Crystal  Space group  Case  measured  Theory  Remark  Result
Si5C2N4  Cmc21  temperature: 300, grain: 20  -  Boltzmann equation in PET-MAD, on a structure that the potential relaxed and DFT didn't  -  average lattice thermal conductivity at 300 K for a grain size of 20 nm (BTE, machine-learning potential) 18.56 W/(m K)
Sc5Cu4Ga  P4/mmm  -  -  r²SCAN  -  λ_dip (reflectance) 460 nm; reflectivity at the dip wavelength 35 %
Mn3SnC  Pm-3m, #221  -  saturation moment per atom 0.234 μB (cubic antiperovskite, powder, 5 K, SQUID magnetization)  r²SCAN  -  net magnetic moment μ 0.00 μ_B/atom
VWRh2  P4/mmm, #123  -  -  r²SCAN  -  L* value 85; CIELAB red-green coordinate a* -2; CIELAB b* 4; CIELAB chroma C* 5
monoclinic LiErO2  -  T = 300 K  -  r²SCAN  -  lattice heat conductivity 5.7 W/(m K); phonon thermal conductivity of the isotopically pure crystal 5.7 W/(m K); κ_L at 100 nm grain size 3.8 W/(m K); lattice contribution to the thermal diffusivity 2.2 mm²/s; volumetric heat capacity at constant volume 2.63 MJ/(m³ K); heat-capacity-weighted anharmonic linewidth (% of frequency) 2.9
cation-ordered rock-salt Li3NbO4  -  Nb self-interstitial (Nb(i))  -  HSE06  -  zero-phonon line (ZPL) for hole capture at q = +4 2.86 eV; lattice relaxation energy for hole capture by the +4 charge state 1.32 eV; mean phonon energy ħω for hole capture at q = +4 71 meV; lower bound to the Huang-Rhys S factor for hole capture at a centre in charge state +4 18.8; classical hole capture barrier (q = +4) 0.44 eV; free-to-bound emission peak (radiative hole capture, initial q = +4) 1.53 eV
hcp Ti  -  -2.4% isotropic strain within the (10-10) plane  -  HISS  -  DOS within ~0.2 eV of E_F 0.523 states/eV per atom; mean carrier speed at the Fermi energy 4.531 10⁵ m/s; E_strain 14.94 meV atom⁻¹; mean in-plane stress σ_∥ (positive = tensile) -6.293 GPa
Sc5Co4Pd  P4/mmm, #123  -  -  vdW-DF2  -  DOS within ~0.2 eV of E_F 0.548 states/eV per atom
CdGa4As4Se  R3m, #160  T = 600 K  -  r²SCAN  -  phonon thermal conductivity along the a axis 6.3 W/(m K); phonon thermal conductivity along b 6.3 W/(m K); κ_lat (c axis) 2.4 W/(m K)
Zr55Ta25Si20 glass  -  -  -  r²SCAN  a learned potential made the glass  mass per unit volume 8.34 g/cm^3
Nb4CoP  P4/mcc  -  -  r²SCAN  -  E_f -0.45 eV/atom
SrO2  Pnma, #62  holes  -  r²SCAN with spin–orbit coupling  -  Seebeck coefficient at 900 K and a carrier concentration of 1e+18 cm⁻³ 849 μV K⁻¹; Seebeck coefficient at 900 K and a carrier concentration of 1e+19 cm⁻³ 651 μV K⁻¹; Seebeck coefficient at 900 K and a carrier concentration of 1e+20 cm⁻³ 453 μV K⁻¹; Seebeck coefficient at 900 K and a carrier concentration of 1e+21 cm⁻³ 258 μV K⁻¹
Ca7SiN6  Pbcn, #60  -  -  HSE06  -  theoretical minimum direct band gap 2.88 eV; theoretical band gap in the presence of spin-orbit coupling 2.88 eV
Ta3NbSe2  P4mm  -  -  rev-vdW-DF2  -  interlayer sliding barrier 8.47 meV Å⁻²; barrier height for layer gliding (at the higher-barrier gap where there are two) 8.47 meV Å⁻²
Y3Co7Ni2  R-3m, #166  -  -  r²SCAN  -  theoretical density 7.61 g/cm^3
Ba2AuScO4  P4/mmm, #123  -  -  r²SCAN  -  theoretical smallest direct gap including spin–orbit coupling (SOC) 2.22 eV
Sc5Pt4Cu  P4/mmm, #123  -  -  r²SCAN  -  mean net atomic charge of Sc from Bader analysis 1.65 e; mean net atomic charge of Pt from Bader analysis -1.73 e; mean net atomic charge of Cu from Bader analysis -1.33 e
antifluorite K2ReCl6  Fm-3m  -  -  HSE06  -  theoretical minimum direct band gap 3.01 eV
Ca6CuAg5  Cmmm, #65  -  -  r²SCAN  -  Ca 3d PDOS at E_F (states/eV/Ca atom) 0.89; Cu 3d PDOS at E_F (states/eV/Cu atom) 0.066; Ag 4d PDOS at E_F (states/eV/Ag atom) 0.033
Pm-3m LuMg(110) on Pnma MoO3(100)  -  -  -  r²SCAN+rVV10 with HSE06 band edges  this method failed a lab check: a barrier's change between two metals on one substrate  n-type SBH 0.13 eV; p-type SBH 3.07 eV
Mg2Ag3Ga3  Pmmm  -  -  r²SCAN  -  absorption cross section per particle volume (C_abs/V) for a small sphere immersed in water, 400 to 700 nm 10 μm²/μm³; absorption cross section per particle volume (C_abs/V) for a small sphere immersed in water, 700 to 1350 nm 2.0 μm²/μm³
C24H32FeN2O10  P-1, #2  -  -  r²SCAN+rVV10  -  m_e* at 9° from b 2.3 m_0; electron effective mass along a direction 11° from [101] 4.0 m_0; electron eff. mass (27° off the (100) normal) 7.7 m_0
Na3LaEr2Te6  C2/m  -  -  r²SCAN+rVV10  4f levels left out  E_hull 6 meV atom⁻¹; theoretical density 5.71 g/cm^3; E_form (SOC) -1.563 eV/atom
SrSnSb  Cmcm, #63  -  -  r²SCAN+rVV10  -  V_zz(Sr) 1.92 ×10²¹ V/m²; strontium electric field gradient (EFG) asymmetry parameter 0.67; Sr quadrupolar coupling constant C_Q (absolute value) 14.2 MHz; highest Sr NQR frequency 2.27 MHz; V_zz(Sn) 12.4 ×10²¹ V/m²; tin electric field gradient (EFG) asymmetry parameter 0.41
Sr2Ag3Sn6  P-62m, #189  -  -  r²SCAN  -  imaginary part of the dielectric constant due to interband transitions at 3 eV 16; imaginary part of the dielectric constant due to interband transitions at 5 eV 3.4
Li2YNpF8  I-4, #82  -  -  r²SCAN  -  saturation magnetization 0.31 T
InSbSe  C2/m, #12  -  -  HSE06  -  theoretical band gap E_g 0.40 eV
tetragonal Ba4Sb2O(001) on orthorhombic CaTiO3(010)  -  -  -  r²SCAN+rVV10 with HSE06 band edges  -  valence-band offset (Ba4Sb2O minus CaTiO3) 3.48 eV; conduction-band offset (Ba4Sb2O minus CaTiO3) 0.51 eV
HfV2Al3In  Fmm2  -  -  PET-OMat-S (machine-learned potential)  -  v_t (polycrystal) 3.246 km/s; Debye temperature derived from elastic moduli 419.3 K
K2CdSnCl6  R3, #146  -  -  r²SCAN+rVV10  -  density of states effective mass for electrons 1.0 m_0; CB effective density of states at 300 K 2.6e+19 cm^-3; splitting between the lowest and second-lowest conduction bands 1.50 eV; hole effective mass 1.1 m_0; hole density-of-states effective mass 3.3 m_0; effective density of states in the valence band at 300 K 1.5e+20 cm^-3
Rh4Pt3  Imm2, #44  -  -  r²SCAN  -  resistivity–mean free path product along the worst axis 6.65 ×10⁻¹⁶ Ω m²
Cs2CdTe2  Ibam  -  -  r²SCAN  -  CBM effective mass 0.26 m_0